[r2SCAN] Ba3CaIr2O9(10-10) in P-3m1, #164, terminated by half a layer of O, with O beneath: site-projected magnetic moment of the outermost Ir atoms = 0.57 μB
[r2SCAN] Sr4V3O10 in I4/mmm, (001) surface: work function = 1.86 eV
[r2SCAN] Mn2Ru(CN)6 in P-31m, #162, at 300 K: isochoric volumetric heat capacity = 2.06 MJ/(m³ K)
[r²SCAN+U] Sr6YMn(BO3)6 in P-1, #2, at 300 K: median heat-carrier MFP = 23 nm, median phonon group velocity (heat-carrying modes) = 2.9 km s⁻¹, median phonon lifetime (heat-carrying modes) = 5.2 ps
[r2SCAN] Sc5Mg3 in P4/mmm: C11 = 101 GPa, C12 = 10.6 GPa, C13 = 45.7 GPa, C33 = 59.0 GPa, C44 = 57.9 GPa, C66 = 20.8 GPa
[r²SCAN+rVV10] CoNbTe2 in P21/c, #14: B0 = 42 GPa
[spline MEAM (force field)] Si-III, -2% biaxial strain in the (001) plane: volume = 17.2 Å^3/atom [experiment: unstrained Si (Ia-3): volume = 18.26 Å³/atom (diffraction)]
[HSE06] InUBr6 in C2/m, #12: computed VBM–CBM gap = 1.49 eV